{"compound": "Cr2Rh5Ir", "space_group": "Amm2, no. 38", "method": "r2SCAN meta-GGA", "3d-projected electron count per Cr site in the occupied bands": 4.9, "band center ε_3d − EF of occupied Cr states [eV]": -2.41, "4d-projected electron count per Rh site in the occupied bands": 8.2, "band center ε_4d − EF of occupied Rh states [eV]": -3.23, "5d-projected electron count per Ir site in the occupied bands": 7.9, "band center ε_5d − EF of occupied Ir states [eV]": -3.63}
{"compound": "weberite-type Ca2Sb2O7", "system": "Pm(Ca) defect, 4c site (0.25, 0.25, 0.25), most favorable growth conditions for this defect", "method": "r²SCAN with HSE06 band edges", "E_form at the VBM (q = +1) [eV]": -3.06, "E_form at the VBM (q = 0) [eV]": 0.70, "E_form at the VBM (q = -1) [eV]": 5.01}
{"compound": "Fe3(BO3)2", "space_group": "Pnnm, no. 58", "method": "r²SCAN+U", "maximum phonon frequency [cm-1]": 1386, "frequency of the uppermost LO branch as q → 0 [cm-1]": 1385, "centroid of the phonon DOS [cm-1]": 481, "Debye temperature from the mean lattice vibrational frequency [K]": 923, "width of the largest phonon bandgap [cm-1]": 240, "zero-point energy [meV/atom]": 89.5}
{"compound": "YAuZn11", "space_group": "C2/m, no. 12", "method": "r2SCAN meta-GGA", "ρλ along the worst axis [×10⁻¹⁶ Ω m²]": 17.0}
{"compound": "CoFeF6", "space_group": "P-1, no. 2", "method": "r²SCAN+U", "bulk modulus B0 [GPa]": 28}
{"compound": "Nb2Te2S", "space_group": "P21/m, no. 11", "method": "r2SCAN meta-GGA", "unscreened free-carrier plasma energy ħω_p [eV]": 1.91, "minimum principal-axis bare plasma energy ħω_p,min [eV]": 1.22, "lowest plasmon excitation energy [eV]": 19.65, "solar energy absorption of an opaque layer [%]": 59, "daylight transmission at 10 nm thickness [%]": 33, "energy width ΔE of the hyperbolic window [eV]": 0.00}
{"compound": "SiC", "space_group": "Imm2, no. 44", "system": "at a pressure of 8 GPa", "method": "r2SCAN meta-GGA", "mean atomic volume [Å³/atom]": 10.9, "experimental value": "SiC (R3m) at ambient pressure: volume 10.33 Å³/atom (diffraction)"}
{"compound": "(H3O)F", "space_group": "Pnma, no. 62", "method": "r²SCAN+rVV10", "hull distance [meV/atom]": 0.0, "cohesive energy per atom [eV per atom]": 3.51, "mass density [g/cm^3]": 1.74}